First-principles data

- CuGd2KSe4 (Cmcm, orthorhombic), for T = 300 K: r²SCAN+rVV10 lattice thermal conductivity (kL) 2.1 W/mK, isotopically pure lattice thermal conductivity 2.1 W/mK, lattice thermal conductivity at a grain size of 100 nm 1.5 W/mK, lattice thermal diffusivity 1.3 mm²/s, CV per unit volume 1.56 MJ/(m³ K), specific-heat-weighted anharmonic phonon linewidth in percent of frequency 1.9
- F2La2SSe (P4mm, tetragonal): r2SCAN meta-GGA phonon free energy Fph(50 K) 33 meV/atom, phonon free energy Fph(100 K) 30 meV/atom, phonon free energy Fph(200 K) 12 meV/atom, phonon free energy Fph(298 K) -16 meV/atom, phonon free energy Fph(600 K) -145 meV/atom, phonon free energy Fph(1000 K) -374 meV/atom
- AlK3Te3 (P21/c, monoclinic): r²SCAN+SOC SOC-induced valence-band spin splitting 0.00 meV, valence-band spin-splitting coefficient α 0.00 eV Å, spin-splitting energy ΔE (CB) 0.00 meV, spin-splitting parameter α of the conduction band 0.00 eV Å
- rutile-type MgF2 (110)/Rh (111) interface: r²SCAN+rVV10 interfacial distance 2.21 Å
- O4PdZr (P2/c, monoclinic): HSE06 hybrid DFT computed smallest direct gap 2.40 eV
- FeVZr (Amm2, orthorhombic): r2SCAN meta-GGA magnetic moment 0.24 μB per atom
- BaGa2InZn (I-4m2, tetragonal): HSE06 hybrid DFT electronic DOS in a window of about ±0.2 eV centered on the Fermi energy 0.255 states/eV per atom
- 2H-tungsten disulphide, nearest-neighbor V_{S}–O_{S} pair: HSE06 hybrid DFT pairing energy ((O_{S}-V_{S})^× formed from O_{S}^× + V_{S}^×, isolated defects minus complex) 0.04 eV, pairing energy ((O_{S}-V_{S})′ formed from O_{S}^× + V_{S}′, isolated defects minus complex) 0.05 eV
- CeClHI (P63mc, hexagonal): r²SCAN+rVV10 E_hull 3 meV/atom, atomisation energy per atom 4.11 eV/atom, calculated density 4.96 g/cm^3, SOC-corrected formation energy -1.737 eV/atom
- GeIn3O6 (Cmc21, orthorhombic): r2SCAN meta-GGA number of 4p electrons per germanium atom in filled states 1.0, Ge 4p-band center vs. EF (occupied states) -7.84 eV, number of 2p electrons per oxygen atom in filled states 4.9, O 2p-band center vs. EF (occupied states) -6.20 eV
- Al2As3Ga2N (Cm, monoclinic): r²SCAN+SOC electronic DOS in a window of about ±0.2 eV centered on the Fermi energy 0.012 states/eV per atom
- monoclinic lutetium(III) oxide, for T = 300 K: r2SCAN meta-GGA frequency ω at which the normalized cumulative κL reaches 50% 52 cm⁻¹, frequency ω at which the normalized cumulative κL reaches 90% 166 cm⁻¹
- Sr2CaS3 (P-3m1), electrons: r²SCAN+SOC Seebeck coefficient at 900 K and a carrier concentration of 1e+18 cm⁻³ -642 μV/K, Seebeck coefficient at 900 K and a carrier concentration of 1e+19 cm⁻³ -444 μV/K, Seebeck coefficient at 900 K and a carrier concentration of 1e+20 cm⁻³ -250 μV/K, Seebeck coefficient at 900 K and a carrier concentration of 1e+21 cm⁻³ -89 μV/K
- α-LAH: r2SCAN meta-GGA (remark: without LO-TO splitting) highest optical phonon frequency at Γ 1920 cm⁻¹; vs lab value: highest zone-centre phonon = 1829 cm⁻¹ (alpha, monoclinic, powder, 300 K, Raman spectroscopy)
- C3ZnZr4 (P63/mmc, hexagonal): r2SCAN meta-GGA absorptive part of the interband relative permittivity at 3 eV 14, absorptive part of the interband relative permittivity at 5 eV 8.0
- m-zirconium oxide, nearest-neighbor Sr_{Zr}–Mg_{Zr} pair: HSE06 hybrid DFT metastable (−3/−4) CTL above the VBM 2.11 eV, metastable (−3/−4) CTL below the CBM 3.09 eV
- Al2Ru3Si3 (P-1, triclinic), point defect V_{Si}, crystallographic site 2i, (x, y, z) = (0.27, 0.03, 0.52): HSE06 hybrid DFT (0/−1) CTL above the VBM 0.00 eV, (0/−1) CTL below the CBM 0.60 eV, (−1/−2) CTL above the VBM 0.00 eV, (−1/−2) CTL below the CBM 0.60 eV, (−2/−3) CTL above the VBM 0.02 eV, (−2/−3) CTL below the CBM 0.58 eV
- Hf8NiTe6 (Pmmn, orthorhombic): r2SCAN meta-GGA E_hull 11 meV/atom, atomisation energy per atom 5.33 eV/atom, calculated density 10.01 g/cm^3, SOC-corrected formation energy -0.716 eV/atom
- SrMg30CoO32 (P4/mmm): r²SCAN+U electron density-of-states effective mass 7.9 m₀, effective density of states in the conduction band at room temperature 5.6e+20 cm⁻³, energy offset of the next same-spin conduction band 0.78 eV, spin splitting between the conduction band edges 0.82 eV, hole mass 1.8 m₀, valence band DOS mass 3.9 m₀
- BaBiLiS3 (Pnma, orthorhombic): r2SCAN meta-GGA computed Eg^dir (with SOC) 1.35 eV
- (10-10) Cu4GaPt surface (P-3m1, trigonal), t_film = 10.8 Å: r2SCAN meta-GGA electronic DOS in a window of about ±0.2 eV centered on the Fermi energy 0.334 states/eV per atom
- FeMnO5Y (Pbam, orthorhombic): r²SCAN+U zz component of the Y electric-field-gradient tensor in its principal axis system 4.77 ×10²¹ V/m², (Vxx − Vyy)/Vzz at the Y site 0.98, zz component of the Mn electric-field-gradient tensor in its principal axis system -3.14 ×10²¹ V/m², (Vxx − Vyy)/Vzz at the Mn site 0.88, magnitude of CQ(Mn) 25.1 MHz, max. NQR freq. (Mn) 6.77 MHz
- (C4H4N2)(C4H4O4) (P-1): HSE06 hybrid DFT computed smallest direct gap 4.45 eV, bandgap calculated with spin–orbit coupling (SOC) 4.40 eV
- Fm-3m Ag(111) on Fm-3m Mg2Si(111): r²SCAN+rVV10 with HSE06 band edges (remark: this method failed a lab check: a barrier's change between two metals on one substrate) n-type barrier height 0.121 eV, p-type barrier height 0.417 eV